Computed values

NaVWO6 in P1 / hybrid DFT (HSE06) / calculated VBM–CBM gap: 3.12 eV
Os in P63/mmc, +0.75% shear strain between [0001] and [1-100] / DFT (r2SCAN) / calculated VBM–CBM gap: 0.00 eV; vs experiment: unstrained Os (P63/mmc): band gap 0 eV (a metal, no gap)
Sn6Ge3Pb2Si in C2 / WC / calculated VBM–CBM gap: 0.00 eV
BaAg2GeS4 in I-42m / hybrid DFT (HSE06) / calculated VBM–CBM gap: 1.65 eV; vs experiment: band gap 2.02 eV (tetragonal)
TeO2 in P21 / hybrid DFT (HSE06) / calculated VBM–CBM gap: 4.70 eV; vs experiment: TeO2 (P43212): band gap 3.69 eV (powder, 295 K, diffuse reflectance)
K3Cu3As2 in R-3m / hybrid DFT (HSE06) / calculated VBM–CBM gap: 2.05 eV
InOF in Cmmm / hybrid DFT (HSE06) / calculated VBM–CBM gap: 2.83 eV
As2O5 in P212121 / hybrid DFT (HSE06) / calculated VBM–CBM gap: 3.94 eV
MnF3 in C2/m / hybrid DFT (HSE06) / calculated VBM–CBM gap: 3.08 eV
ScAlN2 in P4/mmm, +1.6% biaxial strain in the (110) plane, other dimensions held / DFT (PBEsol) / calculated VBM–CBM gap: 0.61 eV
antifluorite Na2Se, +3% biaxial strain in the (001) plane, other dimensions held / HSE06@PBE / calculated VBM–CBM gap: 2.71 eV
tetragonal PbSnF4 / r2SCAN+rVV10 / calculated VBM–CBM gap: 3.63 eV; vs experiment: PbSnF4 (fluorite, Fm-3m): band gap 3.5 eV (quenched to room temperature)